tetragonal CdSiP2 (#122); revTPSS; isotropic shear modulus 36.8 GPa; isotropic Young's modulus 95.4 GPa; isotropic Poisson's ratio 0.298; elastic constant C11 118 GPa; elastic constant C12 57.1 GPa; elastic constant C13 65.0 GPa
hcp Ho; rev-vdW-DF2; isotropic shear modulus 27.1 GPa; isotropic Young's modulus 67.5 GPa; isotropic Poisson's ratio 0.244; elastic constant C11 75.7 GPa; elastic constant C12 21.9 GPa; elastic constant C13 27.9 GPa; vs experimental value: shear modulus 26.4 GPa (single crystal, Hill average of measured single-crystal constants), Young's modulus 67.1 GPa (hcp), Poisson's ratio 0.255 (hcp), C11 76.12 GPa (α, hcp, single crystal, 300 K, adiabatic), C12 26 GPa (α, hcp, single crystal, 300 K, adiabatic), C13 21.5 GPa (hcp, 300 K)
chalcopyrite CdGeAs2 (I-42d); revPBE; isotropic shear modulus 26.3 GPa; isotropic Young's modulus 66.8 GPa; isotropic Poisson's ratio 0.270; elastic constant C11 74.7 GPa; elastic constant C12 35.6 GPa; elastic constant C13 37.3 GPa; vs experimental value: shear modulus 29.5 GPa, Young's modulus 76.2 GPa, Poisson's ratio 0.315, C11 94.5 GPa (chalcopyrite, single crystal, 290 K, ultrasonic wave velocity), C12 59.6 GPa (chalcopyrite, single crystal, 290 K, ultrasonic wave velocity), C13 59.7 GPa (tetragonal, single crystal, 298 K)
rock salt LaTe (#225); r²SCANh; isotropic shear modulus 23.3 GPa; isotropic Young's modulus 61.8 GPa; isotropic Poisson's ratio 0.329; elastic constant C11 150 GPa; elastic constant C12 15.5 GPa; elastic constant C13 15.5 GPa
almandine (Fe3Al2Si3O12); PBE0; isotropic shear modulus 90.1 GPa; isotropic Young's modulus 231 GPa; isotropic Poisson's ratio 0.281; elastic constant C11 304 GPa; elastic constant C12 112 GPa; elastic constant C13 112 GPa; vs experimental value: shear modulus 98 GPa (garnet, 298 K), Young's modulus 241.8 GPa (almandine), Poisson's ratio 0.27 (almandine), C11 304.8 GPa (almandine garnet, single crystal, 293 K, natural garnet), C12 112.3 GPa (almandine garnet, single crystal, 293 K, natural garnet)
CuSe3Br (Pmna); SCAN; isotropic shear modulus 10.9 GPa; isotropic Young's modulus 28.2 GPa; isotropic Poisson's ratio 0.288; elastic constant C11 79.3 GPa; elastic constant C12 11.8 GPa; elastic constant C13 20.6 GPa
fluorite CdF2 (Fm-3m); r²SCAN0; isotropic shear modulus 37.1 GPa; isotropic Young's modulus 101 GPa; isotropic Poisson's ratio 0.357; elastic constant C11 200 GPa; elastic constant C12 76.5 GPa; elastic constant C13 76.5 GPa; vs experimental value: shear modulus 33 GPa, Poisson's ratio 0.358 (fluorite, 295 K, Hill average of single-crystal constants, ultrasonic pulse), C11 184 GPa (fluorite, single crystal, 295 K), C12 67 GPa (cubic)
zircon-type ZrSiO4; r²SCANh; isotropic shear modulus 109 GPa; isotropic Young's modulus 283 GPa; isotropic Poisson's ratio 0.297; elastic constant C11 429 GPa; elastic constant C12 68.5 GPa; elastic constant C13 158 GPa; vs experimental value: shear modulus 108.92 GPa (zircon, single crystal, 298 K, Hill average from single-crystal elastic constants, ultrasonic pulse), Young's modulus 230 GPa (zircon, 298 K), Poisson's ratio 0.25 (zircon, 298 K), C11 424.4 GPa (zircon), C12 68.1 GPa (single crystal, 295 K, adiabatic), C13 149.5 GPa (ultrasonic pulse superposition and phase comparison)
fcc Ca (#225); MS2; isotropic shear modulus 10.2 GPa; isotropic Young's modulus 25.9 GPa; isotropic Poisson's ratio 0.266; elastic constant C11 23.7 GPa; elastic constant C12 15.9 GPa; elastic constant C13 15.9 GPa; vs experimental value: shear modulus 7.35 GPa, Young's modulus 20 GPa (fcc), Poisson's ratio 0.31 (polycrystal, 295 K), C11 27 GPa, C12 16 GPa (single crystal)
cubic CsPbCl3 (#221); BLYP; isotropic shear modulus 8.52 GPa; isotropic Young's modulus 22.3 GPa; isotropic Poisson's ratio 0.306; elastic constant C11 41.7 GPa; elastic constant C12 7.8 GPa; elastic constant C13 7.8 GPa; vs experimental value: shear modulus 5.67 GPa (cubic perovskite, 323 K, Hill average of single-crystal constants, pulse ultrasonic elastic constants), Poisson's ratio 0.373 (cubic perovskite, single crystal, 323 K, isotropic Hill average from single-crystal elastic constants, ultrasonic pulse)
γ-Ni2SiO4; vdW-DF-cx; isotropic shear modulus 90.5 GPa; isotropic Young's modulus 238 GPa; isotropic Poisson's ratio 0.317; elastic constant C11 351 GPa; elastic constant C12 150 GPa; elastic constant C13 150 GPa; vs experimental value: shear modulus 106 GPa (spinel, single crystal, 298 K), C11 366 GPa (spinel, single crystal, 298 K), C12 155 GPa (single crystal, 293 K, Brillouin spectroscopy); Ni2SiO4 (olivine, Pnma): Poisson's ratio 0.29 (single crystal, 298 K, Hill average of single-crystal constants, Brillouin scattering)
chalcopyrite CuInSe2 (I-42d); revPBE+D3; isotropic shear modulus 20.2 GPa; isotropic Young's modulus 54.7 GPa; isotropic Poisson's ratio 0.353; elastic constant C11 77.2 GPa; elastic constant C12 54.5 GPa; elastic constant C13 54.6 GPa; vs experimental value: shear modulus 21.81 GPa (polycrystal, 295 K, from pulse-echo speeds of sound), Young's modulus 68.8 GPa (chalcopyrite, ultrasound), Poisson's ratio 0.35 (polycrystal, 295 K, from pulse-echo speeds of sound)
alpha-Ti2O3; vdW-DF-cx; isotropic shear modulus 88.9 GPa; isotropic Young's modulus 236 GPa; isotropic Poisson's ratio 0.328; elastic constant C11 349 GPa; elastic constant C12 175 GPa; elastic constant C13 174 GPa; vs experimental value: shear modulus 93.92 GPa (α-Al2O3 type, 300 K, Hill average of single-crystal constants, ultrasonic pulse), Poisson's ratio 0.302 (α-Al2O3 type, 296 K, Hill average of single-crystal constants, ultrasonic pulse)
InN; MS2; isotropic shear modulus 51.9 GPa; isotropic Young's modulus 138 GPa; isotropic Poisson's ratio 0.330; elastic constant C11 212 GPa; elastic constant C12 108 GPa; elastic constant C13 91.3 GPa; vs experimental value: C12 104 GPa (298 K); InN (P63mc): C11 225 GPa (film, grazing-incidence inelastic x-ray scattering), C13 108 GPa (film, grazing-incidence inelastic x-ray scattering)
Nb; r²SCAN+rVV10; isotropic shear modulus 25.8 GPa; isotropic Young's modulus 74.0 GPa; isotropic Poisson's ratio 0.431; elastic constant C11 258 GPa; elastic constant C12 140 GPa; elastic constant C13 140 GPa; vs experimental value: shear modulus 37.5 GPa (bcc, polycrystal, 298 K), Young's modulus 105 GPa (293 K, isotropic aggregate), Poisson's ratio 0.38 (annealed), C11 246 GPa (single crystal, 298 K, adiabatic), C12 139 GPa (bcc, single crystal)
orthorhombic CoP; r²SCAN+rVV10; isotropic shear modulus 121 GPa; isotropic Young's modulus 303 GPa; isotropic Poisson's ratio 0.254; elastic constant C11 391 GPa; elastic constant C12 131 GPa; elastic constant C13 118 GPa
cubic FeAl (#221); rev-vdW-DF2; isotropic shear modulus 103 GPa; isotropic Young's modulus 260 GPa; isotropic Poisson's ratio 0.264; elastic constant C11 267 GPa; elastic constant C12 141 GPa; elastic constant C13 141 GPa; vs experimental value: Young's modulus 259 GPa (B2)
RbTi2(PO4)3 (R-3c); MS2; isotropic shear modulus 62.4 GPa; isotropic Young's modulus 161 GPa; isotropic Poisson's ratio 0.287; elastic constant C11 178 GPa; elastic constant C12 70.0 GPa; elastic constant C13 108 GPa
θ-CuAl2; r2SCAN meta-GGA; isotropic shear modulus 43.7 GPa; isotropic Young's modulus 116 GPa; isotropic Poisson's ratio 0.331; elastic constant C11 196 GPa; elastic constant C12 81.1 GPa; elastic constant C13 67.5 GPa; vs experimental value: shear modulus 41.4 GPa (4.2 K, ultrasonic pulse-echo), Young's modulus 105 GPa (body-centred tetragonal), Poisson's ratio 0.34 (4.2 K, ultrasonic pulse-echo)
rock-salt PbTe (Fm-3m); rev-vdW-DF2; isotropic shear modulus 25.5 GPa; isotropic Young's modulus 63.5 GPa; isotropic Poisson's ratio 0.244; elastic constant C11 117 GPa; elastic constant C12 3.4 GPa; elastic constant C13 3.4 GPa; vs experimental value: shear modulus 21.1 GPa (300 K, from measured sound speeds, ultrasonic pulse-echo), Young's modulus 54.1 GPa (rock salt, ultrasonic sound velocity), Poisson's ratio 0.26, C11 107.2 GPa (302 K, ultrasonic pulse-echo), C12 7.64 GPa (single crystal, 303.2 K)
cubic EuB6 (#221); optB88-vdW; isotropic shear modulus 108 GPa; isotropic Young's modulus 262 GPa; isotropic Poisson's ratio 0.219; elastic constant C11 437 GPa; elastic constant C12 14.3 GPa; elastic constant C13 14.3 GPa; vs experimental value: C11 415 GPa (single crystal, 200 K, ultrasonic), C12 42 GPa (single crystal, 200 K, ultrasonic)
benitoite (BaTiSi3O9); B3LYP; isotropic shear modulus 61.6 GPa; isotropic Young's modulus 157 GPa; isotropic Poisson's ratio 0.272; elastic constant C11 190 GPa; elastic constant C12 63.8 GPa; elastic constant C13 77.4 GPa
triclinic NaCaB5O6(OH)6·5H2O (#2); r²SCAN+D3; isotropic shear modulus 19.7 GPa; isotropic Young's modulus 51.3 GPa; isotropic Poisson's ratio 0.301; elastic constant C11 87.6 GPa; elastic constant C12 21.4 GPa; elastic constant C13 23.4 GPa
orthorhombic MgFe2O4 (#74); DFT-LDA; isotropic shear modulus 72.9 GPa; isotropic Young's modulus 192 GPa; isotropic Poisson's ratio 0.317; vs experimental value: MgFe2O4 (alloy, Fd-3m): shear modulus 80.1 GPa (ultrasonics at 300 MPa)